delafossite CuGaO2 (R-3m)
functional: BLYP
remark: without LO-TO splitting
highest optical phonon frequency at Γ: 655 cm-1
experiment: highest zone-centre phonon = 729 cm⁻¹ (rhombohedral delafossite, Raman spectroscopy)

WC-type tantalum(IV) carbide
functional: DFT (r2SCAN)
remark: without LO-TO splitting
highest optical phonon frequency at Γ: 502 cm-1

Hf₂TaAu (P4/mmm, tetragonal)
functional: DFT (r2SCAN)
remark: without LO-TO splitting
highest optical phonon frequency at Γ: 174 cm-1

Cs2TiF4Cl2 (C2/m), +0.8% biaxial strain in the (001) plane
functional: DFT (PBEsol)
remark: without LO-TO splitting
highest optical phonon frequency at Γ: 586 cm-1

LaMn2Si2 (I4/mmm)
functional: PET-OMat-S (machine-learned potential)
remark: without LO-TO splitting
highest optical phonon frequency at Γ: 363 cm-1

Au₂Ag₆Sb (Immm, orthorhombic)
functional: PET-OMAD-S (machine-learned potential)
remark: without LO-TO splitting
highest optical phonon frequency at Γ: 159 cm-1

Zr₄NO (I4₁md, tetragonal)
functional: MACE-MPA-0 (machine-learned potential)
remark: without LO-TO splitting
highest optical phonon frequency at Γ: 470 cm-1

Sr₇CaTi₈O₂₄ (Pm3̄m, cubic)
functional: DFT (r2SCAN)
remark: has imaginary modes; without LO-TO splitting
highest optical phonon frequency at Γ: 849 cm-1